DFT results

We ran HSE12s on the (11-20) rhombohedral Co2Pd2Ni surface (space group R3m) (6.5 Å slab) and found that its theoretical band gap is 0.0 eV.

We ran r2SCAN on Sr2ZnReO6 (space group I4/m) (at 300 K) and found that its intragrain lattice thermal conductivity along a for a grain size of 100 nm is 1.8 W/m-K, its b-axis lattice thermal conductivity of a single 100 nm grain is 1.8 W/m-K and its κL ∥ c (within one 100 nm grain) is 2.0 W/m-K.

When orthorhombic V4SiTe4 (space group Pbam) is calculated with r2SCAN+rVV10, the compression modulus is 27 GPa.

When monoclinic Sr2PtAg (space group P21/m) is calculated with r2SCAN, the C46 is -1.2 GPa.

We ran r2SCAN+rVV10 on the (001) orthorhombic La5AuSe4 surface (space group Immm) (terminated by half a plane of LaAu over LaSe) and found that its specific surface energy is 1.2 J/m^2.

We ran LDA on hexagonal Ta2VN3 (space group P-62c) and found that its theoretical band gap is 0.0 eV.

When ErSi (space group Cmcm) is calculated with r2SCAN, the electron–phonon coupling constant λ is 0.27, the relative contribution of the three lowest phonon branches to λ is 34 %, the superconducting transition temperature neglecting 4f magnetic moments is 0.00 K, the SC transition temperature including gap anisotropy in the absence of 4f moments is 0.00 K, the phonon-enhanced Sommerfeld coefficient is 2.7 mJ/(K² mol of formula units) and the electronic density of states N(EF) for both spin directions is 0.44 per eV per atom.

We ran r2SCAN on Ni3Si (space group Pm-3m) and found that its (1/ρ)(dρ/dT) at 300 K is 0.37 % per K, its resistivity ρ at T = 77 K is 5.1 μΩ·cm, its lowest 8 nm nanowire resistivity among the three axes at 300 K is 62 μΩ·cm, its current-weighted carrier mean free path ℓ (300 K) is 9.5 nm, its Drude relaxation time at 300 K is 35 fs and its κel at 300 K from the Wiedemann–Franz relation is 20 W/m-K.

When triclinic Ba2CeWO6 (space group P-1) is calculated with r2SCAN+U (remark: One compound that might be among its lowest competing phases, Ce16O27 (from the Materials Project, space group P1, with 86 atoms in its primitive cell), went uncalculated, so the energy above the hull may be too low), the E_hull is 21 meV/atom.

We ran r2SCAN+rVV10 on the 121Sb Mössbauer spectrum of orthorhombic La4AlSbN (space group Cmcm) and found that its Sb isomer shift δ (vs. InSb) is 1.42 mm/s, its quadrupole coupling eQV_zz at the Sb site is 3.53 mm/s, its principal component of the electric field gradient at the antimony site is -8.04 ×10²¹ V/m² and its Sb-site field-gradient asymmetry parameter is 0.37.

We ran HSE06 on tetragonal Zr2Co (space group I4/mcm) (remark: in its own antiferromagnetic order) and found that its net magnetization is 0.0 Bohr magnetons per atom.

When tetragonal LaIr2SnSb (space group P4/nmm) is calculated with r2SCAN, the unscreened plasma frequency is 3.35 eV, the vF,rms is 5.04 ×10⁵ m/s, the bulk resistivity × electron mean free path is 22.7 ×10⁻¹⁶ Ω m², the minimum plasma energy ħω_p is 1.74 eV, the largest intraband plasma frequency is 3.91 eV and the product of resistivity and electron mean free path along the most favourable axis is 16.6 ×10⁻¹⁶ Ω m².

We ran SOGGA11 on orthorhombic NbPt2 (space group Immm) (biaxial ε∥ = -1.6%, (001) plane) and found that its V/N is 15 Å³/atom. As measured, unstrained NbPt2 (Immm) has a volume of 15.60 Å³/atom (diffraction).

When LaOs2 (space group P63/mmc) is calculated with RPBE, the formation energy from the elements is 0.0 eV atom⁻¹.

We ran r2SCAN+U+rVV10 on rhombohedral CaAg2MnBr6 (space group R-3) and found that its average Bader volume of Ag is 20.1 Å^3, its average Bader volume of Ca is 13.6 Å^3, its average Bader volume of Mn is 12.3 Å^3 and its average Bader volume of Br is 34.7 Å^3.

When In3SnBi (space group C2/m) is calculated with r2SCAN+rVV10, the principal component of the electric field gradient at the tin site is -1.27 ×10²¹ V/m², the Sn-site field-gradient asymmetry parameter is 0.65, the principal component of the electric field gradient at the bismuth site is -9.38 ×10²¹ V/m², the Bi-site field-gradient asymmetry parameter is 0.89, the magnitude of CQ(Bi) is 95.8 MHz and the frequency of the uppermost Bi NQR line is 14.9 MHz.

We ran r2SCAN and r2SCAN+rVV10 on trigonal Cs2TeO3 (space group P321) and found that its static k value is 8.

When cubic Na2PbF4 (space group Fd-3m) is calculated with r2SCAN, the dNN(Na–F) is 2.30 Å and the dNN(Pb–F) is 2.30 Å.

We ran r2SCAN + SOC on electrons in Ba3Bi2O6 (space group I4/mmm) (remark: The undoped crystal's own electrons and holes change the coefficient by 10 μV/K or more up to 10¹⁸ per cm³ at 600 K and up to 10¹⁹ at 900 K, and the second set's often at heavier doping and lower temperature too. Those values, of which some even have their sign reversed, hang on the gap, and on giving electrons and holes the same relaxation time. r2SCAN usually makes a gap too narrow. HSE06 gives these bands a gap of 1.00 eV) and found that its S at carrier concentration 1e+18 cm⁻³ and T = 900 K is 100 μV/K, its S at carrier concentration 1e+19 cm⁻³ and T = 900 K is -337 μV/K, its S at carrier concentration 1e+20 cm⁻³ and T = 900 K is -304 μV/K and its S at carrier concentration 1e+21 cm⁻³ and T = 900 K is -109 μV/K.

When GeI3Br (space group Pmn21) is calculated with r2SCAN+rVV10, the formation energy from the elements is -0.4 eV atom⁻¹.

We ran r2SCAN+rVV10 with HSE06 band edges on interstitial W in hexagonal ordered W0.875Mo0.125Se2 (space group P-6m2) and found that its unpaired-spin count for q = +3 is 3, its unpaired-spin count for q = +2 is 2, its unpaired-spin count for q = 0 is 0.00, its unpaired-spin count for q = -1 is 1 and its unpaired-spin count for q = -2 is 0.00.

We ran r2SCAN on zircon-type ErVO4 and found that its average on-site force constant of Er is 216 N/m, its average on-site force constant of V is 825 N/m and its average on-site force constant of O is 252 N/m.

When rhombohedral Ca2MgPt3 (space group R-3m) is calculated with r2SCAN, the C11 is 194 GPa, the C12 is 73.0 GPa, the C13 is 66.2 GPa, the C33 is 174 GPa, the C44 is 30.9 GPa and the C14 is 7.0 GPa.

When monoclinic AgNiPd2O6 (space group C2/m) is calculated with HSE06, the theoretical smallest direct band-gap energy Eg,dir is 1.55 eV.

We ran the study of adsorption in HSE06+D4 (starting from r2SCAN's structures) on the (0001) hexagonal Sc2InN surface (space group P63/mmc) and found that its HSE06-D4 adsorption energy of CO is -3.24 eV.

We ran SG4 on tetragonal ScZrSi2As2 (space group P4mm) and found that its frequency of the lowest Γ-point optical mode (negative values denote imaginary frequencies) is 86.53 cm^-1.

When monoclinic NiGeP (space group P21/c) is calculated with r2SCAN, the formation energy from the elements is -0.3 eV atom⁻¹.

When triclinic CsPuRuO6 (space group P-1) is calculated with r2SCAN, the conduction-band effective mass is 1.50 m_e.

We ran r2SCAN+rVV10 and r2SCAN on monoclinic CaSeO4·2H2O (space group C2/c) and found that its electron–LO-phonon coupling constant αe is 2.94, its electron-polaron binding energy Eb is 173 meV, its polaron effective mass m*p (electron) is 1.1 m_e and its averaged LO-phonon energy ELO is 57 meV.

We ran r2SCAN+U on monoclinic Ca5MnO6 (space group C2/m) and found that its average on-site force constant of Ca is 159 N/m, its average on-site force constant of Mn is 88 N/m and its average on-site force constant of O is 123 N/m.

We ran r2SCAN with HSE06 band edges on a vacancy on the Li sublattice in orthorhombic Li3AlF6 (4a position with (x, y, z) = (0.13, 0.65, 0.49)) (remark: further charges may be stable) and found that its ZPL of the conduction-band-to-defect transition (initial charge state 0) is 7.69 eV, its Franck-Condon shift dFC for capture of an electron by a center of charge 0 is 2.56 eV, its mean energy of the phonons coupled to electron capture by a center of charge 0 is 54 meV, its lower limit of the Huang-Rhys parameter for electron capture at q = 0 is 47.3, its classical CC-diagram barrier to nonradiative electron trapping by a defect of charge 0 is 2.56 eV and its luminescence peak if a centre of charge 0 captures an electron radiatively is 5.13 eV.

We ran r2SCAN+rVV10 on the (100) tetragonal BaMgBiF surface (space group P4/nmm) (terminated by BaMgBiF over BaMgBiF, from the bulk band edges) and found that its VBM depth below vacuum is 3.6 eV.